Formula; Space group; Case; Functional; Remark; Result; observed
HfSTe; No. 156; two-dimensional crystal, 3 layers; vdW-DF-C09; -; energy of cleavage 0.4 J/m^2; -
actinium(III) chloride (AcCl3); No. 176; gap: HSE06, wavelength: 589, thickness: 500; an independent-particle absorption spectrum (r2SCAN+rVV10, shifted to HSE06's gap); -; "theoretical absorption onset relative to the band gap 0.55 eV; polarization-dependent absorption edge shift 0.18 eV; α(589 nm) 0.00 per μm; theoretical maximum solar cell efficiency for a film 500 nm thick 0.0 %; optical constant n at 589 nm 1.86; 589 nm birefringence 0.030"; -
HfTaCN; No. 156; on the lattice of HfZrCN; DFT-r2SCAN; -; "(ρλ)_ab 39.45 10⁻¹⁶ Ω m²; ρλ product along [001] 15.14 10⁻¹⁶ Ω m²"; -
Rb2NaErF6; No. 225; -; DFT-r2SCAN; -; mean atomic volume 17 A^3/atom; -
TlLa2IO8; No. 12; -; DFT-r2SCAN; -; "highest Γ-point phonon frequency without LO–TO splitting 732 cm^-1; frequency of the most intense Raman mode in the 120–400 cm⁻¹ range 332 cm^-1; Raman scattering efficiency of the strongest peak in the 120–400 cm⁻¹ range 351.6 10⁻⁹ per cm and steradian; total Raman efficiency S_tot in the 120–400 cm⁻¹ window without LO lines 705.5 10⁻⁹ per cm and steradian; integrated intensity of the strongest Raman peak between 120 and 400 cm⁻¹ relative to the whole spectrum 16 %"; -
TbPd3Au4; No. 166; -; DFT-r2SCAN; -; ΔEf -0.4 eV per atom; -
SnPbSe2; P4/mmm; -; DFT-PBEsol; -; "GH 30.00 GPa; Young's modulus (Voigt–Reuss–Hill average) 76.28 GPa; maximum phonon frequency at Γ (simulation cell) 104.7 cm^-1; isotropic Poisson ratio (VRH) 0.271; speed of sound (longitudinal, polycrystalline) 3.611 km/s; polycrystalline shear wave velocity 2.023 km/s"; -
CoAgAl3; No. 156; -; PET-OMat-S (machine-learned potential); -; ΔEf -0.3 eV per atom; -
NbSe2Cl2; P-1; -; r2SCAN+rVV10; -; "ρ_calc 4.49 g/cm³; E_hull (compound itself excluded from the hull) -9 meV/atom; cohesive energy Ec 4.13 eV per atom"; -
Na4AlGe; Amm2; -; DFT-r2SCAN; -; ΔEf 0.0 eV per atom; -
TlLaSiS4; No. 11; -; r2SCAN+rVV10; -; "ρ_calc 4.69 g/cm³; E_hull (compound itself excluded from the hull) -19 meV/atom; cohesive energy Ec 4.81 eV per atom"; -
SnSeTe; No. 160; on the lattice of MoSeTe; PBE+D3(BJ); -; "mean nearest-neighbour (NN) spacing 2.809 Å; mean Sn-site bond distance (CN = 6) 2.912 Å"; -
CsMnCl3; Pm-3m; -; r2SCAN+U; -; "ρ_calc 3.61 g/cm³; E_hull (compound itself excluded from the hull) 12 meV/atom"; CsMnCl3 (CsMnCl3 I (rhombohedral, 9-layer), R-3m): density 3.49 g/cm³ (X-ray density)
tellurium(IV) oxide (TeO2); No. 33; -; DD-r2SCANH with spin-orbit coupling; -; DD-r2SCANH minimum direct gap minus fundamental gap 0.00 eV; -
langbeinite sulfate of potash magnesia; -; -; DFT-r2SCAN; -; magnetization M 0.0 Bohr magnetons per atom; -
KAcS2; No. 166; -; DFT-HSE06; -; mean atomic volume 31 A^3/atom; -
Sn3PbO8; No. 71; -; DFT-PBEsol; doubtful: the cell and its end members may not have kept one structure; enthalpy of mixing ΔH_mix from the P42/mnm end members PbO2 and SnO2 11.39 meV/atom; -
Li2BiSeBr3; No. 156; -; r2SCAN+D4, averaged at 300 K; -; average effective mass of holes 2.63 m_e; -
zinc-blende gallium(III) antimonide; No. 216; at 2 GPa; DFT (LDA); -; mean atomic volume 27 A^3/atom; -
MnPd2Cu; No. 225; -; DFT-r2SCAN; -; magnetization M 1.2 Bohr magnetons per atom; -
LiInW2O8; C2/c; -; DFT-r2SCAN; -; "ρ_calc 7.41 g/cm³; E_hull (compound itself excluded from the hull) -37 meV/atom; cohesive energy Ec 5.84 eV per atom"; density 7.31 g/cm³ (single crystal)
Cs2(IO3)I; No. 160; -; r2SCAN+rVV10; -; ΔEf -1.2 eV per atom; -
SrGaGe; No. 187; -; DFT-r2SCAN; -; magnetization M 0.0 Bohr magnetons per atom; -
In3Al2GaSe6; -; two-dimensional crystal, +1.5% uniaxial strain along a shortest lattice vector; DFT (LDA); -; theoretical direct gap Eg,dir 1.439 eV; -
A15 V3Ge; -; on the lattice of V3Si; LAK; -; magnetization M 0.1 Bohr magnetons per atom; -
β-cobalt monoaluminide; -; -1% uniaxial strain along [001]; optB88-vdW; -; mean atomic volume 11 A^3/atom; -
hcp hafnium metal; No. 194; at 4.5 GPa; MS2; -; mean atomic volume 21 A^3/atom; Hf (P63/mmc) at ambient pressure: volume 22.38 Å³/atom (diffraction)
MoCoBe; Cmcm; -; DFT-r2SCAN; -; bulk modulus 221 GPa; -
Na2Gd2MgS5; Cmcm; -; DFT-PBE; -; "maximum magnetic moment on an individual atom 6.88 μ_B; Js 0.00 T; energy of the lowest non-ferromagnetic order relative to the ferromagnetic state -4.5 meV per magnetic atom"; -
lutetium hafnate (Lu2Hf2O7); No. 2; no spin; DFT-r2SCAN; -; "ρ_calc 9.99 g/cm³; cohesive energy Ec 7.57 eV per atom"; Lu2Hf2O7 (disordered fluorite, Fm-3m): density 9.4 g/cm³ (approximate value)
vacancy-ordered double perovskite cesium hexaiodohafnate; -; -; DFT-PBEsol; -; "min. optical phonon freq. at Γ (imag. as negative) 14.59 cm^-1; ε∞ (isotropic average) 4.506; zero-frequency electronic refractive index (directional average) 2.123; birefringence (ne − no) 0.000"; -
scheelite-type yttrium vanadate; No. 88; -; DFT-HSE06; -; theoretical min. direct gap 4.40 eV; YVO4 (I41/amd): band gap 3.5 eV (host of activated phosphor)